The first electron affinity is 1.05 eV for ruthenium and 0.62 eV for lithium.